Within r²SCAN, PdCuSn$_{2}$ (No. 11) is found to have an interband ε$_{2}$ at 3 eV of 12 and an interband ε$_{2}$ at 5 eV of 7.1.
Within vdW-DF3-opt2, CsVN$_{2}$ (No. 227) is found to have a mean atomic volume of 18.0 A^3/atom.
Within r²SCAN+rVV10, C$_{12}$H$_{10}$Cl$_{2}$N$_{2}$Zn (No. 2) is found to have an energy above the hull (EAH) of 200 meV per atom, a cohesion energy of 4.97 eV/atom and a volumetric mass density of 1.82 g/cm³.
Within PBEsol, Fe$_{4}$PtPd (No. 216) is found to have a bulk modulus K of 213 GPa.
Sc$_{2}$O$_{3}$ (No. 194) (using the Ga$_{2}$O$_{3}$ cell parameters) was studied in MACE-MPA-0+D3(BJ) (machine-learned potential), where its bulk modulus K equals 306 GPa. As measured, unstrained Sc2O3 (Ia-3) has a bulk modulus of 188 GPa (isothermal).
Within r²SCAN, La2Ni15Ag2 (R-3m) is found to have a saturation magnetisation μ_0M_s of 0.31 T and a spin polarisation P(E$_{F}$) of -70 %.
Ba$_{2}$Ga$_{3}$Si(11$\bar{2}$0) surface (No. 187) (thickness t = 8.6 Å) was studied in GAM, where its WF equals 3.01 eV.
Within r²SCAN, CoNi3 (I4/mmm) is found to have a second-order elastic constant C$_{11}$ of 300 GPa, a second-order elastic constant C$_{12}$ of 190 GPa, a second-order elastic constant C$_{13}$ of 171 GPa, a second-order elastic constant C$_{33}$ of 298 GPa, a second-order elastic constant C$_{44}$ of 148 GPa and a second-order elastic constant C$_{66}$ of 161 GPa.
AlSiCN (No. 156) was studied in r²SCAN, where its wavenumber of the lowest-lying optical phonon at the Brillouin zone centre (negative if imaginary) equals 257.8 1/cm, its mean electronic dielectric constant ε$_{∞}$ equals 5.354, its long-wavelength refractive index n$_{∞}$ averaged over polarisation directions equals 2.314 and its birefringence (n$_{e}$ − n$_{o}$) equals -0.004.
ZnSn2O5 (Cmcm) was studied in r²SCAN, where its static dielectric constant ε$_{0}$ equals 12.9.
Y$_{3}$SeS$_{2}$ (No. 71) was studied in r²SCAN, where its reflectance at 450 nm equals 31 %, its reflectance at 550 nm equals 72 %, its reflectance at 633 nm equals 82 % and its reflectance at 650 nm equals 83 %.
AcMgIO$_{6}$ (No. 149) was studied in r²SCAN shifted to the HSE06 gap, where its refractive index in the long-wavelength limit equals 1.81, its clamped-ion dielectric permittivity ε(∞) equals 3.27, its 589 nm refractive index equals 1.83, its birefringence in the long-wavelength limit equals 0.006, its Δn at 589 nm equals 0.006 and its Abbe number (ν$_{d}$) equals 48.
Bi$_{2}$O$_{3}$(SeO$_{4}$) (No. 1) was studied in r²SCAN, where its energy above the hull (EAH) equals 201 meV per atom, its cohesion energy equals 3.49 eV/atom, its volumetric mass density equals 6.94 g/cm³ and its formation energy E$_{f}$ calculated with spin–orbit coupling (SOC) equals -0.693 eV/atom.
Ba$_{2}$CoTeO$_{6}$ (No. 12) was studied in r²SCAN+U, where its energy above the hull (EAH) equals 0.0 meV per atom, its volumetric mass density equals 6.63 g/cm³ and its formation energy E$_{f}$ calculated with spin–orbit coupling (SOC) equals -2.214 eV/atom.
Within Boltzmann equation in r²SCAN, with Ga's mass set to 300, La$_{3}$GaTe$_{2}$ (No. 70) (temperature: 300, mass of: Ga, mass: 300.0) (remark: without scattering by electrons; metallic, and in good metals electrons carry most of the heat; the lattice part leaves out scattering by electrons, so may be too high) is found to have a r2SCAN Boltzmann-transport lattice thermal conductivity κ$_{lat}$ at room temperature, averaged over x, y and z, with the mass of one element artificially changed of 3.72 W m⁻¹ K⁻¹, a maximum directional κ$_{L}$ at room temperature from the r2SCAN phonon Boltzmann transport equation with one element's mass modified of 4.38 W m⁻¹ K⁻¹, a smallest principal component of the lattice thermal conductivity tensor at room temperature from the Boltzmann transport equation with r²SCAN and a modified mass for one element of 3.11 W m⁻¹ K⁻¹, a ratio of maximum to minimum directional lattice thermal conductivity at room temperature from the Boltzmann transport equation with r2SCAN and an altered atomic mass for one element of 1.41, a κ$_{lat}$ (avg., isotopically pure, 300 K, r2SCAN-BTE, mass of one element modified) of 3.79 W m⁻¹ K⁻¹ and an a-axis lattice thermal conductivity κ$_{lat}$ at room temperature with mass substitution on one element (r2SCAN, phonon BTE) of 3.68 W m⁻¹ K⁻¹.
Ba$_{2}$In$_{7}$Sn (No. 115) was studied in r²SCAN, where its N(E$_{F}$) including spin-orbit coupling equals 0.27 per eV per atom.